GGA-PBEsol run on hexagonal As1 P5 Ta6 in #189 finished: volume = 15.7 Å³ per atom
LDA run on rock-salt SrS in Fm-3m, at 8 GPa finished: volume = 23.3 Å³ per atom [experimental value: SrS (Fm-3m) at ambient pressure: volume 27.27 Å³/atom (diffraction)]
r2SCAN+rVV10 run on orthorhombic K2 Ni1 P2 in #63 finished: volume = 22.4 Å³ per atom [experimental value: volume 24.76 Å³/atom (diffraction)]
GGA-PBE run on perovskite SrIrO3 in Pnma finished: volume = 12.6 Å³ per atom
PBE+D3(BJ) run on rhombohedral Sb, +0.5% uniaxial strain along [1-100] finished: volume = 29.7 Å³ per atom [experimental value: unstrained Sb (R-3m): volume 30.20 Å³/atom (diffraction)]
GGA-PBE run on Ruddlesden–Popper Cs₂PbI₂Cl₂ finished: volume = 46.2 Å³ per atom
HSEsol run on rhombohedral Ba1 Hg2 O4 Sr1 in #166 finished: volume = 21.3 Å³ per atom
r²SCAN run on orthorhombic Ga2 Mg1 Mn6 Sn4 in #38 finished: volume = 17.8 Å³ per atom
r2SCAN+rVV10 run on tetragonal Cs1 H4 Pd1 in #123 finished: volume = 12.8 Å³ per atom
r2SCAN+U run on orthorhombic Co2 Lu3 Ni1 O9 in #19 finished: volume = 10.2 Å³ per atom
AM05 run on B2 TiRu in #221 finished: volume = 14.1 Å³ per atom [experimental value: volume 14.47 Å³/atom (diffraction)]
GGA-PBEsol run on K3W4O12 in Im-3m finished: volume = 12.4 Å³ per atom
PBE+D3 run on cubic I4 Li1 Na3 in #221 finished: volume = 31.4 Å³ per atom
r²SCAN run on tetragonal Hf2 Na1 Pd2 in #139, no spin finished: volume = 20.0 Å³ per atom
GGA-PBE run on B2 AuZn finished: volume = 16.2 Å³ per atom [experimental value: volume 15.58 Å³/atom (diffraction)]
HSE run on triclinic Hf3 N5 O1 Ta1 in #1 finished: volume = 12.5 Å³ per atom